r²SCAN gives LiMnOs3 in C2/m a cell volume per atom of 14.6 A^3/atom.
PBEsol gives Co1 Pd1 Si1 in P4/nmm, no. 129 a cell volume per atom of 12.4 A^3/atom.
SG4 predicts that Cd4 Mg1 Te5 in R3m, no. 160 (under uniaxial strain of +0.75% in the [1-100] direction) has a cell volume per atom of 34.1 A^3/atom.
In experiments on ScVO4 (I41/amd), the volume is 11.79 Å³/atom (296 K, diffraction). r²SCAN+rVV10 predicts that zircon ScVO4 has a cell volume per atom of 11.6 A^3/atom.
optB88-vdW predicts that W2IrRu in P4/mmm has a cell volume per atom of 15.2 A^3/atom.
r²SCAN predicts that Al5 Co1 Y1 in P4/mmm, no. 123 (under uniaxial strain of +1% in the [100] direction) has a cell volume per atom of 17.2 A^3/atom.
PBEsol predicts that Fe2PtAl3 in P4/mmm (+1% uniaxial strain along [100]) has a cell volume per atom of 12.3 A^3/atom.
r²SCAN+rVV10 gives S5 Sn1 V1 Y1 in P4/nmm, no. 129 a cell volume per atom of 21.4 A^3/atom.